Calculated properties

With PBE, we obtain for Pu2MgRu [I4/mmm] a mean atomic volume of 21.8 Å3/atom.

With r2SCAN, we obtain for BaAg4Cd [P-6m2] a mean atomic volume of 23.4 Å3/atom.

Calculations on CrSF [Imma] with PBE yield a mean atomic volume of 16.7 Å3/atom.

With r2SCAN+rVV10, we obtain for TiReO5(CN) [Cm] a mean atomic volume of 14.4 Å3/atom.

Calculations on UO2(SeO3) [P21/m] with HSE06+D3 yield a mean atomic volume of 14.8 Å3/atom. Experiment gives it a volume of 15.22 Å³/atom (diffraction).

Calculations on Tl3AlF6 [Fm-3m] with r2SCAN yield a mean atomic volume of 17.4 Å3/atom.

With PBEsol, we obtain for hcp Re [P63/mmc] (at 6 GPa) a mean atomic volume of 14.4 Å3/atom. Measurements on Re (P63/mmc) at ambient pressure find a volume of 14.71 Å³/atom (diffraction).

Calculations on Ta2OsAl [F-43m] (without spin polarization) with r2SCAN yield a mean atomic volume of 16.0 Å3/atom.

Calculations on Mo2CAl [P-6m2] with r2SCAN yield a mean atomic volume of 13.1 Å3/atom.

Calculations on CoF3 [P42/mnm] with r2SCAN+U yield a mean atomic volume of 12.0 Å3/atom. In experiments on CoF3 (R-3c), the volume is 12.09 Å³/atom (diffraction).

Calculations on Sr2Zn2ZrN4 [R-3m] with r2SCAN yield a mean atomic volume of 13.8 Å3/atom.

With PET-OMAD-S (machine-learned potential), we obtain for vacancy-ordered double perovskite Cs2TiCl6 (biaxial ε∥ = +0.8%, (001) plane) a mean atomic volume of 29.6 Å3/atom. When unstrained Cs2TiCl6 (Fm-3m) is measured, the volume is 29.64 Å³/atom (diffraction).